We ran DFT-r2SCAN on Ti2CrCoPt2Al2 (space group P-4m2) (remark: metallic, and in good metals electrons carry most of the heat) and found that its bulk over shear modulus is 1.95, its longitudinal sound speed is 5.71 km/s, its transverse sound speed is 3.15 km/s, its mean sound speed is 3.51 km/s, its Debye temperature is 434 K and its minimum lattice thermal conductivity is 1.2 W/(m K).
We ran DFT-r2SCAN on Co5Ni3 (space group I-4m2) (remark: metallic, and in good metals electrons carry most of the heat) and found that its bulk over shear modulus is 2.15, its longitudinal sound speed is 6.24 km/s, its transverse sound speed is 3.35 km/s, its mean sound speed is 3.74 km/s, its Debye temperature is 506 K and its minimum lattice thermal conductivity is 1.5 W/(m K).
As measured, SrDy2Al2O7 (I4/mmm) has a mean speed of sound of 4.547 km/s (polycrystal, 96.2% dense, ultrasonic) and a Debye temperature of 585 K (polycrystal, 96.2% dense, from elastic constants, ultrasonic sound velocities). When Ruddlesden–Popper SrDy2Al2O7 is calculated with DFT-r2SCAN, the bulk over shear modulus is 1.60, the longitudinal sound speed is 6.99 km/s, the transverse sound speed is 4.08 km/s, the mean sound speed is 4.52 km/s, the Debye temperature is 605 K and the minimum lattice thermal conductivity is 1.7 W/(m K).
We ran DFT-r2SCAN on Sc3Pt4Al (space group P4/mmm) (remark: metallic, and in good metals electrons carry most of the heat) and found that its bulk over shear modulus is 3.38, its longitudinal sound speed is 4.39 km/s, its transverse sound speed is 2.02 km/s, its mean sound speed is 2.28 km/s, its Debye temperature is 265 K and its minimum lattice thermal conductivity is 0.71 W/(m K).